First-principles data

Formula; Symmetry; Functional; Calculated E_gap [eV]; measured
Rh8IrRuV2; C2/m; HSE06; 0.00; -
hexagonal LaCl3; P6_3/m; HSE06; 5.77; band gap = 7.0 eV